DFT results

formula & space group & experimental value & functional & volume [Å³/atom] \\
\hline
Bi4Sb2O9 & Aem2 & - & r2SCAN+rVV10 & 16 \\
Ba$_{6}$InI$_{5}$ & No. 12 & - & r2SCAN+rVV10 & 44 \\
VOF$_{2}$ & No. 15 & - & r2SCAN meta-GGA & 12 \\
Ba$_{2}$Si$_{2}$O$_{5}$(OH)$_{2}$·H$_{2}$O & No. 43 & - & r2SCAN meta-GGA & 13 \\
KCuPdSe$_{5}$ & No. 11 & - & r2SCAN meta-GGA & 25 \\
cubic perovskite SrCoO$_{3}$ & - & volume = 11.23 Å³/atom (diffraction) & r2SCAN meta-GGA & 11 \\
K$_{3}$Y$_{3}$Sb$_{4}$ & No. 220 & - & r2SCAN meta-GGA & 37 \\
MoRuSi & No. 187 & - & PET-OMat-S (machine-learned potential) & 14 \\
BaPdSbO6 & P312, #149 & - & r2SCAN meta-GGA & 16 \\
MoRuGe & P-6m2 & - & HSE06 hybrid DFT & 14 \\
Ba3CuSb2O9 & Cmc21 & - & r2SCAN meta-GGA & 14 \\
CaNbPd$_{6}$ & No. 123 & - & r2SCAN meta-GGA & 16 \\